DFT results

## Au5La (space group F-43m)
vdW-DF-cx results
volume: 20 Å³ per atom

## Sn2PbMgTe4 (space group P2/m)
PBEsol results
volume: 31 Å³ per atom

## Ga2Zn9Sc3 (space group Immm)
r2SCAN results
volume: 16 Å³ per atom

## weberite-type NbNd3O7 (space group Pnma)
r2SCAN results
volume: 15 Å³ per atom
experimental value: NbNd3O7 (Cmcm): volume = 14.20 Å³/atom (diffraction)

## MgCdSSe (space group R3m)
PBEsol results
volume: 25 Å³ per atom

## Sn2Cs2Cl5I (space group Amm2), biaxially strained by +1% in the (001) plane
mBEEF results
volume: 39 Å³ per atom

## TaTi4C5 (space group I4/m), at a pressure of 15 GPa
GFN1-xTB (tight binding) results
volume: 9 Å³ per atom

## Cs2HgSnSe4 (space group I-42m)
r²SCAN+rVV10 results
volume: 33 Å³ per atom

## Mn3Cu2O8 (space group C2)
r²SCAN+U results
volume: 10 Å³ per atom
experimental value: Mn3Cu2O8 (C2/m): volume = 10.04 Å³/atom (diffraction)

## Ag3SeI (space group P21)
r²SCAN+rVV10 results
volume: 24 Å³ per atom

## Cd2Ag3 (space group Immm), -4.5% uniaxial strain along [001]
PBEsol results
volume: 18 Å³ per atom

## Au2Mg3Sr2 (space group C2/m)
r2SCAN results
volume: 26 Å³ per atom